Computed values

compound, space group, system, experimental value, functional, remark, result
ZrSnF₆, "Fm3̄m, #225", n-type carriers, -, r²SCAN + spin-orbit coupling, -, highest power factor over relaxation time (300 K) 16 ×10¹⁰ W/(m K² s); highest power factor over relaxation time (600 K) 26 ×10¹⁰ W/(m K² s); highest power factor over relaxation time (900 K) 26 ×10¹⁰ W/(m K² s)
BaPd₂In₃, "Cmcm, #63", -, -, DFT (r2SCAN), -, width of hyperbolic range 0.00 eV; mean interband ε2 from 800 to 2500 nm 32
Cs2Hg3S4, Ibam, -, band gap 2.8 eV, PBE+D3, -, calculated least direct gap 1.83 eV
hexagonal TbH₃, -, n-type carriers, -, hybrid DFT (HSE06), -, Seebeck coefficient at 300 K (doping 1e+18 per cm³) -378 μV/K; Seebeck coefficient at 300 K (doping 1e+19 per cm³) -192 μV/K; Seebeck coefficient at 300 K (doping 1e+20 per cm³) -57 μV/K
Cs₂Cu₂MgZnTe₄, "C222, #21", tellurium vacancy (VTe), -, the study of a defect in HSE06 (with r²SCAN's lattice and size correction), -, "defect's donor level by HSE06, below the conduction-band bottom 1.63 eV; defect's acceptor level by HSE06, above the valence-band top 2.18 eV; defect's deepest level by HSE06, from the nearer band edge 0.61 eV"
YPd₄Pt, "C2/m, #12", -, -, DFT (r2SCAN), -, elastic constant (C44) 55.0 GPa; elastic constant (C55) 44.6 GPa; elastic constant (C66) 54.8 GPa; elastic constant (C15) 22.5 GPa; elastic constant (C25) -23.4 GPa; elastic constant (C35) 2.0 GPa
Tl₂InVF₆, "P1̄, #2", -, -, r²SCAN+U shifted to the HSE06 gap, -, onset of direct absorption at 1 per μm 4.05 eV; calculated onset above band gap 0.74 eV; onset of direct absorption at 10 per μm 5.14 eV; direct absorption at 589 nm 0.00 per μm; efficiency of an ideal solar cell 0.5 μm thick by direct absorption 0.4 %
HfRhAu, "P4/nmm, #129", -, -, DFT (r2SCAN), "metallic, and in good metals electrons carry most of the heat", bulk over shear modulus 3.80; longitudinal sound speed 3.94 km/s; transverse sound speed 1.74 km/s; mean sound speed 1.96 km/s; Debye temperature 226 K; minimum lattice thermal conductivity 0.62 W/(m K)
Fe₂Pt, "Cmmm, #65", on the lattice of Fe2Co, -, vdW-DF2, -, net magnetic moment 1.74 μB/atom
Sr3Ca2Cu, Immm, -, -, DFT (r2SCAN), -, states at the Fermi level 0.83 per eV per atom
CoAuS₂, "R3̄m, #166", -, -, DFT (r2SCAN), -, field gradient Vzz (Co) 3.87 ×10²¹ V/m²; field gradient's asymmetry (Co) 0.00; quadrupole coupling size (Co) 39.3 MHz; highest NQR line (Co) 8.42 MHz; field gradient Vzz (S) 4.50 ×10²¹ V/m²; field gradient's asymmetry (S) 0.00
CuAl₃Se₅, "P1, #1", -, -, DFT (r2SCAN), -, largest longitudinal e 0.16 C/m²; largest longitudinal d 2.1 pC/N; largest shear d 3.0 pC/N; size of hydrostatic d 1.0 pC/N; largest longitudinal g 27.4 mV m/N; largest thickness coupling k2 0.4 %
Mn₉Al₂Si₈O₂₄(OH)₈, "P1̄, #2", -, -, r²SCAN+U, -, other spins edge below the valence band top 0.13 eV; other spins edge above the conduction band bottom 0.03 eV
NaSmCoWO6, P21, -, -, r²SCAN+U, -, net moment without 4f moments 0.00 μB per formula unit
BaTe2, I4/mcm, -, -, TASK, -, calculated excess of the least direct gap over the band gap in TASK 0.76 eV
amorphous Ta₂O₅, -, sulfur on the tantalum site (STa), -, hybrid DFT (HSE06), this method failed its lab check; a learned potential made the glass, standard deviation over sites of the transition level above valence band (+1/0) 0.14 eV; standard deviation over sites of the transition level above valence band (0/-1) 0.15 eV; standard deviation over sites of the transition level above valence band (+1/-1) 0.12 eV
CsBe₂P₃O₁₀, "C2/c, #15", -, -, DFT (r2SCAN), -, mean Bader charge (Cs) 0.93 e; mean Bader charge (Be) 1.78 e; mean Bader charge (P) 3.89 e; mean Bader charge (O) -1.61 e
YCuSeS, "P3m1, #156", -, -, r²SCAN + spin-orbit coupling, -, "undoped Seebeck coefficient (a, 900 K) -204 μV/K; undoped Seebeck coefficient (c, 900 K) 871 μV/K"
Pd6Zn5Sb, Cmmm, -, -, DFT (r2SCAN), -, absorption of a small sphere in water (400 to 700 nm) 25 μm²/μm³; absorption of a small sphere in water (700 to 1350 nm) 4.7 μm²/μm³
TaNbO2Br4I2, Cm, +1.6% uniaxial strain along [001], -, SevenNet-0+D3(BJ) (machine-learned potential), -, lowest optical phonon at the zone centre (negative if imaginary) -108.2 cm⁻¹
Lu₅GaS₉, "P1̄, #2", magnesium on the gallium site (MgGa), -, r²SCAN with HSE06 band edges, -, unpaired electrons (charge +3) 0.00; unpaired electrons (charge 0) 1; unpaired electrons (charge -1) 0.00
HfRhPdAu, "Pmmm, #47", -, -, DFT (r2SCAN), -, absorption of a small sphere in water (400 to 700 nm) 6.3 μm²/μm³; absorption of a small sphere in water (700 to 1350 nm) 1.5 μm²/μm³
(010)-oriented Sr₂RhF₈ surface, "C2/m, #12", "top layer 2 F, then Sr₂RhF₄, from the bulk band edges", -, hybrid DFT (HSE06), -, surface ionization energy 8.70 eV
hexagonal Fe₃Sn, -, -2.4% biaxial strain in the (0001) plane, "unstrained Fe3Sn (D0_19, P63/mmc): ordered moment 2.27 μB (for Fe, 77 K)", SCAN+rVV10, -, "density of states within about 0.2 eV of the Fermi level 0.557 states/eV per atom; spin polarisation near the Fermi level -28.14 %; largest spin moment on one atom 2.625 μB; energy relative to the unstrained cell 9.806 meV/atom; mean in-plane stress, positive in tension -5.983 GPa"